Computed values

When TiTe2 (1T-CdI2 type, P-3m1) is measured, the work function is 5.5 eV ((001) face, very-low-energy electron diffraction). A sheet of TiTe2 (space group R-3m) (1 layer) was studied in rVV10, where its vacuum work function equals 5.0 eV. Within vdW-DF, MgSc2C (space group R-3m) (on the lattice of MgSc2O) is found to have a N(E) within ~0.2 eV of E_F of 0.761 states/eV per atom and a Fermi-surface average of v_F of 2.342 10⁵ m/s. monoclinic KSnVTe4 (space group No. 6) was studied in r2SCAN+rVV10, where its cell volume per atom equals 34 Å3/atom. Within r2SCAN + SOC, holes in monoclinic CaInNbO5 (space group No. 15) is found to have a highest power factor normalised by the relaxation time at room temperature of 13 ×10¹⁰ W/(m K² s), a highest power factor normalised by the relaxation time at 600 K of 19 ×10¹⁰ W/(m K² s) and a highest power factor normalised by the relaxation time at 900 K of 21 ×10¹⁰ W/(m K² s). A substitutional La impurity at the Zr site paired with a substitutional Mg impurity at the Hf site in ordered Hf0.5Zr0.5O2 (space group No. 7) (chemically ordered alloy) was studied in HSE06 hybrid DFT (remark: the host may rearrange around La_Zr–Mg_Hf(0); the host may rearrange around Mg_Hf(+1); a lower state of Mg_Hf(+1) may be missing), where its complex binding energy for La_Zr (q = -1) + Mg_Hf (q = +1) → (La_Zr-Mg_Hf) (q = 0) (energy cost of separating the pair) equals 1.32 eV. Within HSE06 hybrid DFT, an interstitial H atom in delafossite CuScO2 (space group No. 166) is found to have a transition level ε(+/0) measured from the VBM of 1.57 eV, a transition level ε(+/0) measured down from the CBM of 2.03 eV, a transition level ε(0/−) measured from the VBM of 2.03 eV and a transition level ε(0/−) measured down from the CBM of 1.57 eV. tetragonal Rb2LiNiF6 (space group No. 139) was studied in r2SCAN+U, where its cell volume per atom equals 14 Å3/atom. Within r2SCAN meta-GGA, tetragonal Sc2Ir4GaSi3 (space group No. 115) is found to have an EFG V_zz (Sc) of 2.04 ×10²¹ V/m², a η of the EFG at Sc of 0.01, a magnitude of C_Q(Sc) of 10.8 MHz, a highest ν_NQR(Sc) of 2.32 MHz, an EFG V_zz (Ga) of -1.74 ×10²¹ V/m² and a η of the EFG at Ga of 0.00. Within r2SCAN meta-GGA, tetragonal Pt8NiPd (space group No. 83) (ε_biax = +1.6% in the (001) plane) is found to have a cell parameter a of 6.270 angstrom, a c of 3.819 angstrom, a density of 19.09 g cm⁻³, an avg. NN distance r_NN of 2.723 angstrom, a shortest center-to-vertex distance in the Pt coordination polyhedron of 2.714 angstrom and a maximum distance from Pt to its first-shell neighbors of 2.865 angstrom. Experiment gives Nb2O5 (C2/c) a volume of 11.91 Å³/atom (diffraction). orthorhombic Nb2O5 (space group No. 51) was studied in r2SCAN meta-GGA, where its cell volume per atom equals 12 Å3/atom. Within HSE06 hybrid DFT, Ag3MgF7 (space group C2/m) is found to have a theoretical lowest direct bandgap of 1.61 eV. Ti2B2C (space group P63/mmc) was studied in r2SCAN meta-GGA, where its modulus of rigidity (G) equals 234 GPa and its Young's modulus E equals 537 GPa. Within r2SCAN meta-GGA, orthorhombic YbPtGa (space group No. 62) is found to have a heat of formation of -1.1 eV/atom. Within r2SCAN meta-GGA, Rb3Rh2IrSe6 (space group C2/m) is found to have a rubidium 4p occupation number per atom of 6.0, a band center ε_4p − E_VBM of occupied Rb states of -11.92 eV, a rhodium 4d occupation number per atom of 8.0, a band center ε_4d − E_VBM of occupied Rh states of -2.21 eV, an iridium 5d occupation number per atom of 7.7 and a band center ε_5d − E_VBM of occupied Ir states of -2.29 eV. Within r2SCAN+rVV10, orthorhombic KLaHgSe3 (space group No. 63) is found to have a band center ε_5d − E_VBM of occupied Hg states of -6.56 eV, a selenium 4p occupation number per atom of 4.8 and a band center ε_4p − E_VBM of occupied Se states of -1.46 eV. the tetragonal ScCuSi2As4(114) surface (space group No. 82) was studied in r2SCAN meta-GGA, where its surface energy γ equals 0.7 J m-2. Within r2SCAN+rVV10, triclinic C9H12LiNO3 (space group No. 2) is found to have an EFG V_zz (Li) of 0.09 ×10²¹ V/m², a η of the EFG at Li of 0.09, a magnitude of C_Q(Li) of 0.087 MHz, a highest ν_NQR(Li) of 0.044 MHz, an EFG V_zz (N) of -5.15 ×10²¹ V/m² and a η of the EFG at N of 0.13. Within r2SCAN meta-GGA, CaMgS2 (space group R-3m) is found to have an energy separation between the two highest valence bands of 0.04 eV. Within r2SCAN with HSE06 band edges, an As-on-Al antisite defect in monoclinic GaAl2As3 (space group No. 9) (Wyckoff site 4a, (x, y, z) = (0.5, 0.08, 0.5), atomic chemical potentials minimizing the defect formation energy) is found to have a formation energy for E_F in the middle of the band gap of 1.68 eV. Within PET-OMAD-S (machine-learned potential), WRu2Ga (space group P4/mmm) is found to have a bulk modulus B_0 of 267 GPa. Within r2SCAN meta-GGA, Y2AuGa (space group P21/m) is found to have a density of states at the Fermi level of 0.37 per eV per atom. Within r2SCAN meta-GGA, CaNi4As3 (space group P4/mmm) is found to have an average Bader volume of Ca of 12.9 Å^3, an average Bader volume of Ni of 12.7 Å^3 and an average Bader volume of As of 19.1 Å^3. Experiment gives Pb4Zn2Si3O11(SO4) (P21) a refractive index of 1.903 (queitite, at 589 nm, greatest principal value). Within r2SCAN shifted to the HSE06 gap, monoclinic Pb4Zn2Si3O11(SO4) (space group No. 4) is found to have a long-wavelength refractive index of 1.88, a high-frequency relative permittivity of 3.52, a RI at 589 nm of 1.91, a Δn(λ → ∞) of 0.007, a Δn at 589 nm of 0.006 and a reciprocal dispersive power of 35. Within r2SCAN meta-GGA, tetragonal IrO2 (space group No. 136) is found to have an unscreened free-electron (Drude) plasma energy of 3.91 eV, a minimum unscreened plasma energy over polarizations of 3.19 eV, a lowest plasmon energy of 8.73 eV, a total solar absorptance of an opaque surface of 60 %, a visible transmittance T_vis at a film thickness of 10 nm of 79 % and an energy width ΔE of the hyperbolic window of 0.00 eV. Within r2SCAN meta-GGA, the hexagonal Pt2Sn3(0001) surface (space group No. 194) (Sn-terminated, with Pt beneath) is found to have a vacuum work function of 4.0 eV. the tetragonal Y2Au2Bi(100) surface (space group No. 127) (11.8 Å thick film) was studied in r2SCAN+D3(BJ), where its surface energy γ equals 1.3 J m-2. monoclinic Co7Sb2O12 (space group No. 5) was studied in r2SCAN+U, where its average electron effective mass equals 0.39 mₑ. A substitutional Zr impurity at the Y site in monoclinic Cs3Y(PO4)2 (space group No. 4) (on the 2a site, fractional coordinates 0.16, 0.15, 0.66) was studied in DD-RSH-CAM, where its transition level ε(+/0) measured from the VBM equals 6.96 eV, its transition level ε(+/0) measured down from the CBM equals 1.85 eV, its transition level ε(0/−) measured from the VBM equals 8.14 eV and its transition level ε(0/−) measured down from the CBM equals 0.67 eV. trigonal TlCuGa2Br8 (space group No. 147) was studied in r2SCAN+rVV10, where its heat of formation equals -0.8 eV/atom. BiInTe (space group Pnma) was studied in HSE06 + SOC, where its undoped Seebeck coefficient at room temperature in the density-of-states scattering model equals -522 μV/K, its undoped Seebeck coefficient at 600 K in the density-of-states scattering model equals -266 μV/K and its undoped Seebeck coefficient at 900 K in the density-of-states scattering model equals -177 μV/K. Within r2SCAN meta-GGA, orthorhombic NpIrSn (space group No. 38) is found to have an average Bader volume of Np of 20.5 Å^3, an average Bader volume of Ir of 24.1 Å^3 and an average Bader volume of Sn of 20.2 Å^3. monoclinic VRu3Ir (space group No. 11) was studied in r2SCAN meta-GGA, where its ρλ product along the least favorable axis equals 14.8 ×10⁻¹⁶ Ω m² and its transport spin polarization equals 12 %.